## CoIn8 (P-62m, No. 189), biaxial ε∥ = +1.5%, (0001) plane
DFT-r2SCAN results
calculated Eg: 0.00 eV

## Tl2MgGeSe4 (I-42m, No. 121)
DFT-HSE06 results
calculated Eg: 1.03 eV

## KSr(CO3)F (potassium strontium carbonate fluoride) (P-6m2, No. 187)
DFT-HSE06 results
calculated Eg: 5.91 eV
observed: optical gap = 6.36 eV (single crystal, UV transmission cut-off wavelength)

## Ca3SeTe2 (P-3m1, No. 164)
AM05 results
calculated Eg: 1.39 eV

## Y6RhS4 (Cmcm, No. 63)
DFT-HSE06 results
calculated Eg: 0.00 eV

## Cs2KSiF7 (P4/mbm, No. 127)
DFT-HSE06 results
calculated Eg: 7.65 eV

## LaAg2ZnF8 (P-1, No. 2)
DFT-HSE06 results
calculated Eg: 0.00 eV

## Ba4MgAgSn4 (Cm, No. 8), applied [100]–[010] shear of +4.5%
DFT-r2SCAN results
calculated Eg: 0.00 eV

## Tl2NiCl5 (P4/mmm, No. 123)
DFT-HSE06 results
calculated Eg: 1.11 eV

## Cs2Ag2USe4 (C2/m, No. 12)
DFT-HSE06 results
calculated Eg: 1.98 eV

## HgCd3Se2Te2 (R3m, No. 160), biaxial ε∥ = -1%, (10-10) plane
DFT-HSE06 results
calculated Eg: 0.62 eV

## C18H8N4S2 (C2/m, No. 12), at 1 GPa
DFT-r2SCAN results
calculated Eg: 0.58 eV

## NaCO2Cl (C2/m)
DFT-HSE06 results
calculated Eg: 6.05 eV

## CuTe2 (copper ditelluride) (Pnnm, No. 58)
DFT-HSE06 results
calculated Eg: 0.00 eV
observed: CuTe2 (Pa-3): band gap = 0 eV (a metal, no gap)

## Cs2Au2Hg (C2/c)
DFT-HSE06 results
calculated Eg: 0.12 eV

## MgCu2TiSe4 (I-4), on the lattice of MgCu2TiS4
DFT-HSE06 results
calculated Eg: 1.90 eV